Calculated properties

Compound & Symmetry & System & Functional & Remark & Result & measured \\
\hline
LaCrF$_{6}$ & #166 & - & r2SCAN + spin-orbit coupling & - & μ$_{orb}$ of Cr (spins ∥ c) -0.024 μB; orbital magnetic moment of chromium with spins along [110] -0.026 μB & - \\
Co$_{3}$Pt$_{5}$ & #123 & - & DFT (r2SCAN) & - & absolute value of the spin moment μ$_{S}$ at the Co site (SOC included) 2.22 μB; absolute value of the spin moment μ$_{S}$ at the Pt site (SOC included) 0.33 μB; net spin moment with SOC 7.93 μB per formula unit & - \\
Ba$_{3}$GeO & #221 & - & r2SCAN+rVV10 & - & Pugh's ratio B/G 1.53; longitudinal wave velocity 3.90 km/s; transverse speed of sound 2.31 km/s; mean sound velocity v$_{m}$ 2.56 km/s; Debye temperature 244 K; κ$_{L}$,min 0.49 W m⁻¹ K⁻¹ & - \\
PtCuAg$_{2}$ & #99 & - & DFT (r2SCAN) & - & calculated energy gap 0.0 eV & - \\
La$_{3}$Pt$_{2}$Zn$_{4}$ & #12 & - & DFT (r2SCAN) & - & elastic constant C$_{44}$ 17.6 GPa; elastic constant C$_{55}$ 22.2 GPa; elastic constant C$_{66}$ 17.2 GPa; elastic constant C$_{15}$ -10.5 GPa; elastic constant C$_{25}$ -12.5 GPa; elastic constant C$_{35}$ -11.2 GPa & - \\
Mg$_{3}$ZrCu$_{8}$ & #156 & - & DFT (r2SCAN) & - & real part of the dielectric function at 633 nm -14; ε$_{2}$ at 633 nm 18 & - \\
Ca$_{3}$Mg$_{3}$InGa$_{2}$ & #189 & - & DFT (r2SCAN) & - & density of electronic states at ε$_{F}$ 0.50 per eV per atom & - \\
CsPd2Rh2O8 & C2/m & - & DFT (r2SCAN) & - & crystallographic density D$_{x}$ 6.99 g/cm^3; energy relative to the most stable decomposition products -6 meV per atom; E$_{coh}$ per atom 4.16 eV/atom; total density of states (TDOS) at E$_{F}$ 0.19 per eV per atom & - \\
LiSr$_{2}$Be(B$_{2}$O$_{5}$)(BO$_{3}$) & #14 & T/K = 300 & DFT (r2SCAN) & - & percentage ratio of third-order to harmonic forces under classical thermal sampling 14 & - \\
Ba2Au4Ge3Sb & P-4m2 & - & DFT (r2SCAN) & - & DOS at E$_{F}$ with SOC 0.46 per eV per atom & - \\
Nb3Rh2Ir3 & Pmmm & - & DFT (r2SCAN) & - & EFG asymmetry (Rh) 0.95 & - \\
Sc6Ag5In & Cmmm & - & DFT (r2SCAN) & - & Sc–Ag nearest-neighbor distance 2.93 Å; Sc–In nearest-neighbor distance 3.02 Å & - \\
boron subarsenide (B$_{6}$As) & - & (20$\bar{2}$5) surface & r2SCAN+rVV10 & - & surface energy per unit area 3.2 J/m^2 & - \\
TlYS$_{2}$ & #166 & - & derived from the RPA on the volume (on r2SCAN's orbitals) & - & density calculated in the random-phase approximation 5.77 g/cm^3 & - \\
tetragonal BiOCl & #129 & C$_{O}$ defect, at the allowed chemical potentials that minimize its formation energy & r2SCAN+rVV10 with HSE06 band edges & further charges may be stable & defect formation energy of the +4 charge state for E$_{F}$ at the valence band edge -3.23 eV; defect formation energy of the +3 charge state for E$_{F}$ at the valence band edge -1.78 eV; defect formation energy of the +1 charge state for E$_{F}$ at the valence band edge 2.84 eV; defect formation energy of the 0 charge state for E$_{F}$ at the valence band edge 5.09 eV; defect formation energy of the -1 charge state for E$_{F}$ at the valence band edge 6.86 eV & - \\
TiPd$_{3}$Si$_{8}$ & #221 & - & DFT (r2SCAN) & - & lowest optical phonon frequency at Γ (imaginary shown as negative) -121.1 cm⁻¹ & - \\
LaCo$_{4}$Si$_{4}$ & #87 & - & DFT (r2SCAN) & - & La 5d projected DOS at the Fermi level (states/eV per La atom) 0.33; La 4f projected DOS at the Fermi level (states/eV per La atom) 0.055; Co 3d projected DOS at the Fermi level (states/eV per Co atom) 0.33; Si 3p projected DOS at the Fermi level (states/eV per Si atom) 0.14 & - \\
LiIO$_{3}$ & #173 & - & hybrid DFT (HSE06) & - & ε$_{∞}$ 3.29; refractive index n 1.81; double refraction 0.134; normal-incidence reflectance below the band gap 0.084; α$_{e}$ 6.90 Å³ per formula unit & electronic permittivity = 3.61 (in the basal plane, measured optical dielectric tensor), refractive index = 1.86 (single crystal), size of the birefringence = 0.1406 (α, single crystal, at 1060 nm) \\
LiGaSiF$_{6}$ & #149 & - & r2SCAN + spin-orbit coupling & - & spin splitting of the valence band 2 meV; conduction-electron spin splitting 0.00 meV & - \\
BeZnSn$_{2}$As$_{4}$ & #82 & T/K = 600 & DFT (r2SCAN) & - & percentage ratio of third-order to harmonic forces under classical thermal sampling 24; 100 × τ$_{4ph}$⁻¹/τ$_{total}$⁻¹ for heat-carrying modes 18; wave-like tunneling share of κ$_{L}$ in percent 1 & - \\
Pb$_{2}$ZnWO$_{6}$ & #87 & at a pressure of 12 GPa & hybrid DFT (HSE06) & - & volume 12 Å³/atom & - \\
K2Li2SrF7 & C2/m & - & DFT (r2SCAN) & - & E$_{form}$ -3.1 eV/atom & - \\
LaAlO3 & C2/c & - & DFT (r2SCAN) & - & E$_{form}$ -3.5 eV/atom & LaAlO3 (perovskite, R-3c): formation enthalpy = -1801.6 kJ/mol (298 K) \\
Ag$_{5}$Si & #38 & - & hybrid DFT (HSE06) & - & volume 17 Å³/atom & - \\